DFT results

We ran r2SCAN with HSE06 band edges on a vacant As site (Va_As) in c-BAs (at the chemical potential limit most favorable to the defect) (remark: further charges may be stable) and found that its formation energy with Fermi level at valence band top (charge -2) is 5.28 eV and its formation energy with Fermi level at valence band top (charge -3) is 7.08 eV.

When Rb₂TiBr₅Cl (I4mm) is calculated with r2SCAN+rVV10, the field gradient Vzz (Rb) is 0.57 ×10²¹ V/m², the field gradient's asymmetry (Rb) is 0.08, the quadrupole coupling size (Rb) is 1.85 MHz, the highest NQR line (Rb) is 0.926 MHz, the field gradient Vzz (Ti) is -1.25 ×10²¹ V/m² and the field gradient's asymmetry (Ti) is 0.00.

We ran r2SCAN+D3(BJ)-ATM on InGa₂P₃ (Cc) and found that its mean electronic relative permittivity is 9.559 and its long-wavelength refractive index (mean over directions) is 3.092.

In experiments on Ta5Si3 (I4/mcm), the volume is 15.76 Å³/atom (diffraction). When alpha-Ta₅Si₃ (I4/mcm) is calculated with r2SCAN, the volume is 15.8 Å³/atom.

When β-Al1.5Ga0.5O3/β-AlIn0.25Ga0.75O3 on β-Al0.75Ga1.25O3(001) is calculated with a dielectric-dependent hybrid+SOC, the electron barrier from the first layer into the second is -0.819 eV, the calculated first layer's gap is 6.831 eV and the calculated second layer's gap is 5.818 eV.

When Tl3TcF7 (Cm) is calculated with r2SCAN+rVV10, the distance to the next valence band of its spin is 0.01 eV.

We ran HSE06 on DyErAg2Te4 (Cmm2) (remark: 4f levels left out) and found that its calculated least direct gap is 1.45 eV, its calculated band gap with spin-orbit coupling is 1.34 eV and its calculated least direct gap with spin-orbit coupling is 1.38 eV.

We ran HSE06 on NaAgPdCl6 (P42nm) and found that its calculated least direct gap is 1.34 eV and its calculated band gap with spin-orbit coupling is 1.31 eV.